When a neutral Al vacancy (site 5 of 5) in InAl5N4P2 (Cm) (36-atom cell, from the pure elements) is calculated with optB88-vdW (remark: doubtful: it includes the strain energy of another functional's geometry), the formation energy is 2.61 eV. When InS (R3m) (-3.6% biaxial strain in the (0001) plane, other dimensions held) is calculated with HSE06+D3(BJ), the computed band gap is 2.26 eV. As measured, unstrained InS (Pnnm) has a band gap of 1.9 eV (single crystal, 300 K, optical measurements).